Calculated properties

F3P (#40), under 1 GPa / PBEsol+D3(BJ) / lowest optical phonon at the zone centre (negative if imaginary): 87.81 cm⁻¹
2H-TaS2 (P63/mmc), +3% biaxial strain in the (0001) plane, other dimensions held / rVV10 / lowest optical phonon at the zone centre (negative if imaginary): 23.13 cm⁻¹
MgPt2SrZr (#119) / PET-OMat-S (machine-learned potential) / lowest optical phonon at the zone centre (negative if imaginary): 91.82 cm⁻¹
La2CuNi2 (Immm) / DFT (PBEsol) / lowest optical phonon at the zone centre (negative if imaginary): 84.24 cm⁻¹ / electron-phonon coupling constant λ: 0.796 / electrons' mean free path at 300 K: 2.256 nm
AlAu2GaO4 (#58) / r2SCAN meta-GGA / lowest optical phonon at the zone centre (negative if imaginary): 55.74 cm⁻¹
CsIr3O6Rb2 (#8) / MACE-MPA-0 (machine-learned potential) / lowest optical phonon at the zone centre (negative if imaginary): 48.04 cm⁻¹
GeMg2O4 (#164) / r2SCAN meta-GGA / lowest optical phonon at the zone centre (negative if imaginary): 129.7 cm⁻¹ / mean electronic relative permittivity: 2.974 / long-wavelength refractive index (mean over directions): 1.725 / birefringence (extraordinary less ordinary index): 0.063 [observed: GeMg2O4 (Fd-3m): refractive index 1.769 (powder, at 589 nm, grain immersion in white light)]
AgAlHfPd (#216) / HSE06 hybrid DFT / lowest optical phonon at the zone centre (negative if imaginary): 97.97 cm⁻¹
InPOS3 (P1) / DFT (PBEsol) / lowest optical phonon at the zone centre (negative if imaginary): 75.90 cm⁻¹ / mean electronic relative permittivity: 4.960 / long-wavelength refractive index (mean over directions): 2.227
Br2CaH4S2 (#12) / HSE06 hybrid DFT / lowest optical phonon at the zone centre (negative if imaginary): -260.1 cm⁻¹
zircon-type HfO4Si, (110) biaxial strain, ε = +1% / DFT (PBEsol) / lowest optical phonon at the zone centre (negative if imaginary): 140.8 cm⁻¹
D019 Fe3Ga / DFT (PBEsol) / lowest optical phonon at the zone centre (negative if imaginary): 139.2 cm⁻¹
BN (#187), [1-100] axis strained uniaxially by -3% / rVV10 / lowest optical phonon at the zone centre (negative if imaginary): 40.37 cm⁻¹
Ru3W5 (#65) / DFT (PBEsol) / lowest optical phonon at the zone centre (negative if imaginary): 90.93 cm⁻¹
ZnBiP (I212121) / DFT (PBEsol) / lowest optical phonon at the zone centre (negative if imaginary): 51.20 cm⁻¹
As2EuMg2 (#164), (0001) biaxial strain, ε = -1.5% / r2SCAN meta-GGA / lowest optical phonon at the zone centre (negative if imaginary): 100.1 cm⁻¹
SSe3TeZn5 (#160) / PET-OMat-S (machine-learned potential) / lowest optical phonon at the zone centre (negative if imaginary): -84.31 cm⁻¹
AgAl4Si (I41/amd) / SevenNet-0 (machine-learned potential) / lowest optical phonon at the zone centre (negative if imaginary): 42.46 cm⁻¹
STe3Zn4 (#25) / DFT (PBEsol) / lowest optical phonon at the zone centre (negative if imaginary): 49.12 cm⁻¹ / mean lattice thermal conductivity at 300 K: 8.986 W/(m K) / mean lattice thermal conductivity at 300 K with a single isotope of each element: 9.271 W/(m K)
V2Pt (Fmmm), on the lattice of V2Ni / r2SCAN meta-GGA / lowest optical phonon at the zone centre (negative if imaginary): 107.7 cm⁻¹
W2Nb2Ge3Si5 (P4mm) / SevenNet-l3i5 (machine-learned potential) / lowest optical phonon at the zone centre (negative if imaginary): 66.19 cm⁻¹
Ge2Ru (#12), under 15 GPa / DFT (PBEsol) / lowest optical phonon at the zone centre (negative if imaginary): 138.3 cm⁻¹
CaINSr (#187) / PBEsol+D3(BJ) / lowest optical phonon at the zone centre (negative if imaginary): 54.81 cm⁻¹
wurtzite-derived MoN4Zn3, (001) biaxial strain, ε = -2% / r2SCAN meta-GGA / lowest optical phonon at the zone centre (negative if imaginary): 107.7 cm⁻¹ / mean electronic relative permittivity: 7.093 / long-wavelength refractive index (mean over directions): 2.663
Cd2Ir (#225), at the lattice parameters of IrIn2 / r2SCAN meta-GGA / lowest optical phonon at the zone centre (negative if imaginary): 130.8 cm⁻¹
Al4As2PSb (#121), +3% [100] uniaxial strain, lateral dimensions fixed / r2SCAN meta-GGA / lowest optical phonon at the zone centre (negative if imaginary): 99.99 cm⁻¹
B4P2NSb (P-4m2) / GFN1-xTB (tight binding) / lowest optical phonon at the zone centre (negative if imaginary): 15.01 cm⁻¹
NiAs-type CuSn, (10-10) biaxial strain, ε = +2.4% / optB88-vdW / lowest optical phonon at the zone centre (negative if imaginary): 87.76 cm⁻¹
MoZn4Zr (#216), +1% biaxial strain parallel to (111), zero out-of-plane strain / r2SCAN meta-GGA / lowest optical phonon at the zone centre (negative if imaginary): 99.11 cm⁻¹
BeGe2MgP4 (#82), (110) biaxial strain, ε = +1% / DFT (PBEsol) / lowest optical phonon at the zone centre (negative if imaginary): 111.2 cm⁻¹
Ge4S2SeTe (R3m) / MACE-MPA-0 (machine-learned potential) / lowest optical phonon at the zone centre (negative if imaginary): -89.64 cm⁻¹
CuNaS (#187) / SG4 / lowest optical phonon at the zone centre (negative if imaginary): 139.1 cm⁻¹